[DFT-r2SCAN] Ta2ReTc (P4/mmm): volume = 16.1 Å3/atom
[DFT-r2SCAN] tritin octafluoride (C2/m): volume = 16.2 Å3/atom
[PET-OMat-S+D3(BJ) (machine-learned potential)] ScCuS2 (P3m1): volume = 17.6 Å3/atom [observed: volume = 18.40 Å³/atom (diffraction)]
[DFT-r2SCAN] LiMn5N4 (P-42m): volume = 11.8 Å3/atom
[DFT-r2SCAN] CsIn4As2 (I4/mmm): volume = 33.9 Å3/atom
[DFT-PBE] V2FeB6 (P6/mmm), ISPIN = 1: volume = 7.6 Å3/atom
[DFT-r2SCAN] Mn2Co2RhSb (P4/nmm): volume = 13.5 Å3/atom
[r2SCAN+rVV10] iodine monochloride (Cmcm): volume = 33.7 Å3/atom [observed: ICl (P21/c): volume = 35.72 Å³/atom (diffraction)]
[DFT-r2SCAN] MgCuAs (P63mc): volume = 16.3 Å3/atom [observed: MgCuAs (P4/nmm): volume = 16.31 Å³/atom (diffraction)]
[DFT-PBEsol] Na2MoO4 (Fd-3m), -1% biaxial strain in the (001) plane: volume = 13.2 Å3/atom [observed: unstrained Na2MoO4 (Fd-3m): volume = 13.50 Å³/atom (298 K, diffraction)]
[r2SCAN+U] HgMnTeO6 (P312): volume = 12.3 Å3/atom
[DFT-PBE] zinc-blende gallium arsenide (F-43m): volume = 24.0 Å3/atom [observed: volume = 22.59 Å³/atom (diffraction)]